Q: What does AM05 give for MnAl2O4 spinel (Fd-3m)?
A: The isotropic shear modulus is 76.1 GPa, the isotropic Young's modulus is 201 GPa, the isotropic Poisson's ratio is 0.321, the elastic constant C11 is 265 GPa, the elastic constant C12 is 149 GPa and the elastic constant C13 is 149 GPa.
Measurements on MnAl2O4 (Fd-3m) find a shear modulus of 88.7 GPa (single crystal, Brillouin scattering), a C11 of 271.3 GPa (single crystal, Brillouin scattering) and a C12 of 164.8 GPa (single crystal, Brillouin scattering).